Simulation summary

Formula; Space group; Case; Functional; Remark; Result; experiment
Y2PtSi3; P6/mmm; -; r²SCAN; -; "unscreened plasma energy of free electrons 3.37 eV; least unscreened plasma energy over polarisations 3.24 eV; lowest plasmon 15.58 eV; sunlight absorbed by an opaque piece 51 %; daylight through a 10 nm film 22 %; width of hyperbolic range 0.00 eV"; -
CdAg2O4; I41/a; N_{O} center; r2SCAN with HSE06 band edges; -; "unpaired electrons (charge 0) 1; unpaired electrons (charge -1) 0.00"; -
SrMgSi; Pnma; holes; HSE06 + spin-orbit coupling; -; "Seebeck coefficient at 600 K (doping 1e+18 per cm³) 68 μV/K; Seebeck coefficient at 600 K (doping 1e+19 per cm³) 345 μV/K; Seebeck coefficient at 600 K (doping 1e+20 per cm³) 195 μV/K; Seebeck coefficient at 600 K (doping 1e+21 per cm³) 65 μV/K"; -
Ti2GeC MAX phase; -; -; AM05; -; "lattice constant a 3.048 Å; lattice constant c 12.881 Å"; a = 3.079 Å (powder)
In12Ga4Ir2O15; Pnn2; -; r²SCAN; -; distance to the next valence band 0.00 eV; -
BiEuSr2O6; P21/c; -; r²SCAN; -; computed band gap 0.5 eV; -
orthorhombic YCuS2(001) covered by hexagonal PbI2(0001) [4H polytype]; -; -; r2SCAN+rVV10 with HSE06 band edges; -; "valence offset (film less substrate) -0.718 eV; conduction offset (film less substrate) -1.17 eV"; -
TbRbSe2 (10-14); R-3m; outermost layer Se, subsurface RbTb; r2SCAN+rVV10; -; surface energy 0.5 J/m²; -
K2HSI; P21/m; -; TM; -; volume 30 Å³ per atom; -
B-tantalum pentoxide; -; V_{Ta} center; HSE; -; "transition level above valence band (+1/0) 0.73 eV; transition level below conduction band (+1/0) 3.97 eV; transition level above valence band (0/-1) 1.81 eV; transition level below conduction band (0/-1) 2.90 eV; transition level above valence band (-1/-2) 2.27 eV; transition level below conduction band (-1/-2) 2.43 eV"; -
EuZn2Sb2; P-3m1; -; r2SCAN+rVV10; -; "quadrupole coupling size (Zn) 2.01 MHz; highest NQR line (Zn) 0.602 MHz; field gradient Vzz (Sb) -6.27 ×10²¹ V/m²; field gradient's asymmetry (Sb) 0.00; quadrupole coupling size (Sb) 82.4 MHz; highest NQR line (Sb) 24.7 MHz"; -
Ta4C2SbAs; P-6m2; -; r²SCAN; -; "electrons per atom (filled shells, Sb 5p) 3.5; band centre from the Fermi level (filled shells, Sb 5p) -4.32 eV; electrons per atom (filled shells, As 4s) 1.5; band centre from the Fermi level (filled shells, As 4s) -12.40 eV; electrons per atom (filled shells, As 4p) 3.7; band centre from the Fermi level (filled shells, As 4p) -4.45 eV"; -
hexagonal molybdenum phosphide; -; -; r²SCAN; -; "thermal pressure at 300 K (a) 3.5 MPa/K; thermal pressure at 300 K (b) 3.5 MPa/K; thermal pressure at 300 K (c) 4.4 MPa/K"; -
Lu3Ga5O12 garnet; -; Mn_{Ga} center, crystallographic site 24d, x/a = 0.38, y/b = 0, z/c = 0.25; HSE; -; "transition level above valence band (+2/+1) 1.39 eV; transition level below conduction band (+2/+1) 3.82 eV; transition level above valence band (+1/0) 2.13 eV; transition level below conduction band (+1/0) 3.07 eV; transition level above valence band (0/-1) 3.00 eV; transition level below conduction band (0/-1) 2.20 eV"; -
a-Zr0.56Hf0.44O2; -; -; r2SCAN with HSE06's shift; a learned potential made the glass; "computed Tauc gap 5.103 eV; refractive index at 633 nm 2.161"; -
SrHfO3/LaLuO3 on LaLuO3(001); -; -; a dielectric-dependent hybrid + spin-orbit coupling; -; "hole barrier from the first layer into the second -0.735 eV; computed first layer's gap 6.259 eV; computed second layer's gap 6.562 eV"; -